Simulation summary

| formula | symmetry | theory | largest share of its atoms other than O and H that dissolve or leave as gas at pH 7 from −0.7 to 0.7 V [%] | volume of the solids with oxygen that it turns into where it is least stable at pH 7 from −0.7 to 0.7 V, over its own | largest driving force to decompose in water at pH 7 from −0.7 to 0.7 V [eV per atom] |
|---|---|---|---|---|---|
| LuCuOSe | P4/nmm | a Pourbaix diagram (r2SCAN+rVV10, with tabulated energies of ions and oxides) | 67 | 0.3 | 0.41 |
| cubic RhSbSe | P2<sub>1</sub>3 | a Pourbaix diagram (r2SCAN+D4, with tabulated energies of ions and oxides) | 33 | 1.1 | 0.36 |
| YCuOSe | P4mm | a Pourbaix diagram (r2SCAN+rVV10, with tabulated energies of ions and oxides) | 67 | 0.3 | 0.39 |
| orthorhombic CdCsSe<sub>3</sub>Y | Cmcm | a Pourbaix diagram (r2SCAN, with tabulated energies of ions and oxides) | 100 | 0.0 | 0.95 |
| Ba2Bi2O2Se3 | C2/m | a Pourbaix diagram (r2SCAN+rVV10, with tabulated energies of ions and oxides) | 71 | 0.0 | 0.75 |